Simulation summary

When triclinic C₁₄H₁₅ClO₂S (P1̄, #2) is calculated with DFT-HSE06, the theoretical band gap E_g is 4.33 eV.

We ran DFT-r2SCAN on monoclinic Sc₂Zr intermetallic (C2/m, #12) and found that its theoretical band gap E_g is 0.00 eV.

Measurements on GaAl2N3 (alloy, P63mc) find a band gap of 4.87 eV (film, optical transmittance and reflectance). We ran DFT-HSE06 on orthorhombic gallium aluminum nitride (GaAl₂N₃) (Amm2, #38) and found that its theoretical band gap E_g is 3.71 eV.

When orthorhombic PoO(SeO₃) (Ima2, #46) is calculated with DFT-HSE06, the theoretical band gap E_g is 4.25 eV.

When orthorhombic potassium lead bromide (K₂PbBr₄) (Cmmm, #65) is calculated with DFT-HSE06, the theoretical band gap E_g is 4.09 eV.

We ran r2SCAN+rVV10 on triclinic C₁₃H₁₂O₂S₂ (P1̄, #2) and found that its theoretical band gap E_g is 3.41 eV.

When rhombohedral zinc manganese tin oxide (ZnMn₂SnO₆) (R3, #146) (ferromagnetic) is calculated with LC-ωPBE, the theoretical band gap E_g is 6.05 eV.

When cubic zinc silver rhodium hydride (ZnAgRhH₆) (F4̄3m, #216) is calculated with optB88-vdW, the theoretical band gap E_g is 1.55 eV.